monoclinic tungstia [P21/c], W-site vacancy, 4e (0.47, 0.53, 0.72) / r2SCAN with HSE06 band edges / number of singly occupied orbitals in the +1 charge state: 1 / number of singly occupied orbitals in the 0 charge state: 0.00 / number of singly occupied orbitals in the -1 charge state: 1 / number of singly occupied orbitals in the -2 charge state: 2 / number of singly occupied orbitals in the -6 charge state: 0.00
orthorhombic barium digermanide (BaGe2) [Pnma] / G0W0 from HSE06 / min. Eg^dir (G0W0, HSE06 start): 1.31 eV / difference between the lowest direct and fundamental band gaps (E_dir − Eg) from G₀W₀ on top of HSE06: 0.13 eV; vs measured: band gap 1.0 eV (orthorhombic)
tetragonal SnO2 (110)/monoclinic HgCdO2 (100) interface / r2SCAN+rVV10 / work of separation: 0.968 J/m^2 / shortest nearest-neighbor distance across the interface: 2.10 Å / interface dipole potential: 0.720 eV
rhombohedral In2ZrN2 [R-3m] / r2SCAN+D3(BJ) / lowest zone-center optical phonon frequency (negative if imaginary): 25.74 cm-1
monoclinic Ba2LaBiO6 [C2/m], K atom occupying a Ba lattice site, in the growth regime where the defect forms most readily / r2SCAN with HSE06 band edges (remark: further charges may be stable) / formation energy with the Fermi level at midgap: 0.50 eV
ScSbSe [I4/mmm] / PBEsol / lowest zone-center optical phonon frequency (negative if imaginary): 33.35 cm-1
ZnMn2TiO6 [R3], +1.5% biaxial strain in the (0001) plane / PBEsol+DMFT / max. long-lived d moment (PM state): 4.791 μB / maximum short-time (τ = 0) d-shell moment: 4.812 μB
hexagonal VWCo6 [P-6m2] / r2SCAN / net magnetization: 0.38 T / spin polarization ratio at the Fermi level: -46 %
CrB-type calcium monosilicide / r2SCAN / average phonon frequency of the Ca atoms: 173 cm-1 / average phonon frequency of the Si atoms: 245 cm-1
rhombohedral Sc2GeO4 [R-3m], at a pressure of 6 GPa / PBEsol / hole effective mass (harmonic mean over directions): 2.119 m_0
Mg3Zr2NbN6 [C2/m] / r2SCAN / E_form: -1.46 eV atom⁻¹
ilmenite-type ZnSnO3 [R-3], Se substituting for Zn, 1 in 8 / LDA / calculated width of the largest electronic gap close to EF: 1.637 eV / calculated energy gap between occupied and unoccupied states: 0.041 eV; vs measured: undoped ZnSnO3 (R-3): optical gap 3.7 eV (at an unstated temperature, by optical absorption)
orthorhombic lithium selenoindate / r2SCAN+rVV10 / C44: 13.3 GPa / C55: 11.9 GPa / C66: 14.5 GPa
trigonal KLiHgF6 [P312], neutral K interstitial, calculated in a cell of 27 atoms / LDA (remark: doubtful: the average over energy may be far from the value at the Fermi level itself, and can even change the other way) / electronic DOS in a window of about ±0.4 eV centered on the Fermi energy: 0.574 states/eV per atom
rhombohedral LaAu9In2 [R-3m] / r2SCAN / density of states at the Fermi level with spin-orbit coupling: 0.41 per eV per atom
amorphous Ga2O3, electrons trapped by the film itself, averaged over sites / r2SCAN (remark: the same calculation in HSE06 failed its lab check; a learned potential made the glass; only 1 of 6 sites gave a value) / (0/−1) CTL above the VBM: 4.05 eV / (−1/−2) CTL above the VBM: 2.21 eV
orthorhombic ZrRhGa4 [Cmcm] / r2SCAN / absorption cross section per particle volume (C_abs/V) for a small sphere immersed in water, 400 to 700 nm: 11 μm²/μm³ / absorption cross section per particle volume (C_abs/V) for a small sphere immersed in water, 700 to 1350 nm: 4.1 μm²/μm³
beta-potassium tetrahydridoborate, Dy atom occupying a K lattice site / r2SCAN with HSE06 band edges (remark: 4f levels left out) / (+2/+1) CTL above the VBM: 4.75 eV / (+2/+1) CTL below the CBM: 2.65 eV / (+1/0) CTL above the VBM: 5.97 eV / (+1/0) CTL below the CBM: 1.43 eV / (0/−1) CTL above the VBM: 7.14 eV / (0/−1) CTL below the CBM: 0.26 eV
orthorhombic KPdZrF7 [Pnna] / r2SCAN / energy above the hull (EAH): 20 meV/atom / cohesive energy: 4.77 eV atom⁻¹ / volumetric mass density: 4.25 g/cc
Pt2Se3S [P-3m1] / r2SCAN+rVV10 / average on-site force constant of Pt: 301 N/m / average on-site force constant of Se: 160 N/m / average on-site force constant of S: 172 N/m
Cu4AlSn [F-43m] / PBEsol / lowest zone-center optical phonon frequency (negative if imaginary): 14.40 cm-1
monoclinic Cs3Pm2BiSe6 [C2/m] / r2SCAN+rVV10 / m*_DOS (electrons): 1.3 m_0 / effective DOS Nc (T = 300 K): 3.7e+19 per cm³ / ΔE to next CB: 0.35 eV / mh*: 1.5 m_0 / density of states effective mass of holes: 5.2 m_0 / effective valence band density of states (300 K): 3e+20 per cm³
In0.25Ga0.75As/Al0.375Ga0.625As0.9375Sb0.0625 on GaAs(001) / HSE06 + spin-orbit coupling / Ec(second layer) - Ec(first layer): 0.512 eV / Ev(first layer) - Ev(second layer): 0.190 eV / calculated band gap Eg of the first layer: 0.950 eV / calculated band gap Eg of the second layer: 1.65 eV
orthorhombic bismuth selenide iodide (BiSeI) [Pnma] / r2SCAN / E_form: -0.49 eV atom⁻¹; vs measured: formation enthalpy -103 kJ/mol (at 298 K, by electromotive force measurements)
Y2Pd4ZnSi3 [P-4m2] / r2SCAN / optical dielectric constant (real part, 633 nm): -5.1 / imaginary part of the dielectric constant at a wavelength of 633 nm: 9.6
zincblende beryllium selenide [F-43m], Be-site vacancy, in the growth regime where the defect forms most readily / r2SCAN with HSE06 band edges (remark: further charges may be stable) / formation energy (charge +2, Fermi level at VBM): 2.72 eV / formation energy (charge -1, Fermi level at VBM): 2.61 eV / formation energy (charge -2, Fermi level at VBM): 4.34 eV
(100) orthorhombic InP4N7 surface [Pmn21], outermost layer InN, subsurface P, from the bulk band edges / HSE06 / surface ionisation energy: 4.89 eV
Tl5ScS4 [C2/m] / r2SCAN + spin-orbit coupling / hole-band spin splitting: 0.00 meV / spin-splitting coefficient αVB: 0.00 eV Å / conduction-band spin splitting: 0.00 meV / spin-splitting strength α in the conduction band: 0.00 eV Å
monoclinic KLiBaBr4 [P21/m] / r2SCAN+rVV10 / effective mass of electrons: 0.52 m_0
orthorhombic bismuth scandium oxide (BiScO3) [Pnma], calculated at 300 K / r2SCAN / median mean free path Λ of thermal energy carriers: 19 nm / median phonon group velocity (heat-carrying modes): 2.5 km s⁻¹ / median heat-carrier lifetime: 9.6 ps
Fm-3m CaSe(100) on F-43m AlSb(110) / r2SCAN+rVV10 / work of separation: 0.52 J/m^2 / shortest nearest-neighbor distance across the interface: 2.53 Å / interface dipole potential: -1.22 eV
Ba2MgSi2O7 [C2/c] / r2SCAN / elastic shear modulus: 36.9 GPa / Young's modulus (Y): 96.3 GPa / Poisson's coefficient ν: 0.30 / volumetric mass density: 4.33 g/cc / bulk modulus (K): 80.8 GPa / elastic anisotropy index Aᵁ: 0.53; vs measured: bulk modulus 85 GPa (high-pressure synchrotron X-ray diffraction); Ba2MgSi2O7 (phase not stated): density 4.26 g/cm³ (Eu-doped)